First-principles data

the study of a defect in HSE06 (with r2SCAN's lattice and size correction) gives a selenium-on-arsenic substitution (SeAs) in Sm2As4O9 (P-1, No. 2) (remark: 4f levels left out) a defect acceptor ionization energy EA − EV calculated with HSE06 of 2.20 eV, a HSE06 ionization energy of the deepest defect level, measured from the nearer band edge of 2.20 eV and a dopant donor ionisation energy from the conduction-band edge calculated with HSE06 of 2.29 eV. DFT-HSE06 predicts that KBaCrO4 (Pnma) has a maximum absolute local magnetic moment on Cr (atomic-sphere integration) of 0.77 μB. DFT-HSE06 predicts that Ra2Ca2Bi2S (I4/mmm, No. 139) has a computed Eg (direct) of 1.00 eV, a computed band gap in the presence of spin-orbit coupling of 0.39 eV and a computed direct band gap with SOC of 0.39 eV. DFT-r2SCAN gives WAlGe (Fdd2, No. 43) a 400–700 nm absorption cross section per volume of a sphere in water in the small-particle limit of 7.9 μm²/μm³ and a 700–1350 nm absorption cross section per volume of a sphere in water in the small-particle limit of 2.3 μm²/μm³. r2SCAN+rVV10 gives a-Si22.5Al11.7Zr4.7O39.8N21.4 (remark: a learned potential made the glass) a cv (harmonic, 100 K) of 0.200 J g⁻¹ K⁻¹, a cv (harmonic, 150 K) of 0.343 J g⁻¹ K⁻¹, a cv (harmonic, 200 K) of 0.468 J g⁻¹ K⁻¹, a cv (harmonic, 250 K) of 0.573 J g⁻¹ K⁻¹, a cv (harmonic, 300 K) of 0.659 J g⁻¹ K⁻¹ and a cv (harmonic, 400 K) of 0.786 J g⁻¹ K⁻¹. DFT-PBEsol predicts that In4GeSb2Te (I-42m, No. 121) has a lowest zone-centre optic mode frequency (negative when imaginary) of 36.39 1/cm, a lattice thermal conductivity (κxx + κyy + κzz)/3 at 300 K of 5.656 W m-1 K-1, a basal-plane (⊥ c) lattice thermal conductivity at T = 300 K of 5.750 W m-1 K-1, a c-axis component of the lattice thermal conductivity tensor at 300 K of 5.467 W m-1 K-1 and an isotropic average of the lattice thermal conductivity tensor at 300 K in the absence of isotopic disorder of 5.691 W m-1 K-1. DFT-r2SCAN gives Rh2UO6 (P4_2/mnm, No. 136) a dNN(Rh–O) of 2.01 Å and a dNN(U–O) of 2.08 Å. DFT-PBEsol gives Ga2NP (R3m, No. 160) (+3% biaxial strain parallel to (0001)) a lowest zone-centre optic mode frequency (negative when imaginary) of 66.62 1/cm. DFT-r2SCAN predicts that Eu6PoO12 (R-3, No. 148) has a Eu spin moment magnitude (with SOC) of 5.91 μB and a net spin magnetisation including spin-orbit coupling of 35.84 μB per formula unit. r2SCAN+U gives Ac2CoMnO6 (Fm-3m, No. 225) an effective mass of electrons of 0.75 m_0. DFT-r2SCAN gives Ba5GaAl5 (P-6m2) a C11 of 54.1 GPa, a C12 of 14.2 GPa, a C13 of 16.1 GPa, a C33 of 55.1 GPa and a C44 of 13.9 GPa. DFT-r2SCAN predicts that GaS (Pnnm, No. 58) (under uniaxial strain of +2% in the [100] direction) has a lowest zone-centre optic mode frequency (negative when imaginary) of 67.81 1/cm, a mean high-frequency relative permittivity of 6.307 and a polarization-averaged long-wavelength refractive index of 2.511. Measurements on unstrained GaS (P63/mmc) find a refractive index of 2.715 (at 633 nm). Measurements on unstrained GaS (beta, hexagonal layered, P63/mmc) find an electronic permittivity of 6.54 (single crystal, in the basal plane, 300 K, refractive index dispersion from transmission and reflection). G0W0+BSE predicts that ScPbIO6 (P312, No. 149) has an Eb^exc of the direct-exciton ground state of 0.452 eV, an EX (lowest bright state) of 4.159 eV and a refractive index at 589 nm including excitonic effects of 2.004. DFT-r2SCAN predicts that Ag9Zn2Al (P4/mmm) has an enthalpy of formation of -0.01 eV/atom. DFT-r2SCAN predicts that Cu6WSiS8 (P6_3mc, No. 186) (at 600 kelvin) has a 50% thermal conductivity accumulation frequency at 100 nm grain size of 41 1/cm and a 90% thermal conductivity accumulation frequency at 100 nm grain size of 57 1/cm. HSE06 + spin-orbit coupling predicts that conduction electrons in La2ZrS5 (Pnma, No. 62) has a thermopower at 900 K for a doping level of 1e+18 cm⁻³ of -593 uV/K, a thermopower at 900 K for a doping level of 1e+19 cm⁻³ of -396 uV/K, a thermopower at 900 K for a doping level of 1e+20 cm⁻³ of -207 uV/K and a thermopower at 900 K for a doping level of 1e+21 cm⁻³ of -66 uV/K.